First-principles data

Li2Pt (P6/mmm) by r2SCAN meta-GGA → volume 13.3 Å³ per atom [lab value: volume = 13.52 Å³/atom (diffraction)]
HfPtCuIn (P4222) by GGA-PBEsol → formation energy -0.45 eV per atom
Sm4Ge3S12 (R3c) by r2SCAN meta-GGA → volume 22.4 Å³ per atom
FrKI2 (R-3m), +1.5% biaxial strain in the (0001) plane by DD-r2SCANH → calculated smallest direct gap 6.121 eV
Fe2Pd3 (Cmcm) by r2SCAN meta-GGA → volume 14.2 Å³ per atom
Na6InSn2 (R-3m) by r2SCAN meta-GGA → states at the Fermi level 0.34 per eV per atom
Sr3Bi4 (Cmcm) by r2SCAN+rVV10 → nearest neighbours (Bi–Bi) 3.22 Å, nearest neighbours (Sr–Bi) 3.38 Å
Rb2Mg3SiAs4 (C222) by r2SCAN+rVV10 → shear modulus 18.2 GPa, Young's modulus 44.9 GPa, Poisson ratio 0.23, density 3.58 g/cm³, hydrostatic bulk modulus 26.4 GPa, universal anisotropy index 1.1
GeS2 (I-42d), Ir_Ge center, substitution level 1/10 by r2SCAN meta-GGA → lattice constant a 5.723 Å, lattice constant c 8.896 Å, mean distance from the doped site to its 4 nearest neighbours 2.232 Å, change in volume per atom 0.195 %
Co2Fe3 (C2/m) by DFT-LDA → calculated band gap 0.00 eV
Ca3Mg2Pt3 (P63/mcm) by r2SCAN meta-GGA → mean Bader basin volume (Ca) 14.7 Å³, mean Bader basin volume (Mg) 6.7 Å³, mean Bader basin volume (Pt) 38.8 Å³
Cd(0001)/Ga(100) junction by r2SCAN+rVV10 → work of separation 1.04 J/m², shortest distance across 2.81 Å, contact potential -0.538 eV
BaNiSn3 (Pmn21) by r2SCAN meta-GGA → width of hyperbolic range 0.00 eV, mean interband ε2 from 800 to 2500 nm 47
LiNdTi2O6 (Pmc21), 300 K by r2SCAN meta-GGA → frequency below which heat is carried (50%) 61 cm-1, frequency below which heat is carried (90%) 220 cm-1
rocksalt VN, using the TiN cell parameters by r2SCAN meta-GGA → net magnetic moment 0.75 μB per atom
PbS3 (P21/m) by optB86b-vdW → density 4.98 g/cm³, energy above competing phases 73 meV/atom
YCoZn (C2/m) by r2SCAN meta-GGA → log moment slope with log volume 1.29, hydrostatic bulk modulus 84.2 GPa
Ba2LaSbO6 (R-3), K on Ba's site, in the growth that favours it most by r2SCAN with HSE06 band edges → formation energy with Fermi level in mid gap -0.90 eV
ZnInSbTe (Pca21) by r2SCAN meta-GGA → density 5.60 g/cm³, energy above competing phases 33 meV/atom, cohesive energy 2.55 eV/atom
Ni2Rh4Pt3 (C2/m) by r2SCAN meta-GGA → field gradient Vzz (Ni) -2.66 ×10²¹ V/m², field gradient's asymmetry (Ni) 0.05, quadrupole coupling size (Ni) 10.4 MHz, highest NQR line (Ni) 5.22 MHz
Rh4Pt4Sb (I4/mmm) by r2SCAN meta-GGA → states at Fermi level with spin-orbit coupling 0.98 per eV per atom
ordered VW0.25Mo0.75 (Pmmm) by r2SCAN meta-GGA → nearest neighbours (V–Mo) 2.64 Å, nearest neighbours (V–W) 2.65 Å
Ba2PdPtAu6 (C2/m) by r2SCAN meta-GGA → mean Bader charge (Ba) 1.45 e, mean Bader charge (Pd) -0.21 e, mean Bader charge (Pt) -0.44 e, mean Bader charge (Au) -0.37 e
AuClF2 (Pnna) by HSE06 hybrid DFT → calculated band gap 3.40 eV
ordered Mg0.125Zn0.875O (P3m1) by r2SCAN meta-GGA → hole mass (harmonic mean over directions) 0.680 m_e
Al2SbP (I-42d) by r2SCAN+rVV10 → lattice thermal conductivity in its best direction at 300 K by the Boltzmann equation in r2SCAN 32.55 W/(m K)
Sc6MnIn2 (P-62m) by r2SCAN + spin-orbit coupling → magnetic anisotropy constant 0.049 MJ/m³, magnetic anisotropy energy 0.063 meV per magnetic atom
Sc2NiSb (Amm2) by MACE-MPA-0 (machine-learned potential) → volume 20.1 Å³ per atom
Ag3CmS3 (R-3) by r2SCAN meta-GGA → largest spin moment within a sphere 6.67 μB
Mg3ZnIn2 (P4/mmm) by r2SCAN+SOC → density of states within about 0.2 eV of the Fermi level 0.377 states/eV per atom
Zn2Sc3AlO8 (R-3m) by GGA-PBEsol → mean electron effective mass 0.38 electron masses
Sb2Te3 (C2/m), Zr_Sb center, crystallographic site 4i, (x, y, z) = (0.24, 0, 0.68) by r2SCAN+rVV10 with HSE06 band edges (remark: further charges may be stable) → transition level above valence band (+1/-1) 0.49 eV, transition level below conduction band (+1/-1) 0.03 eV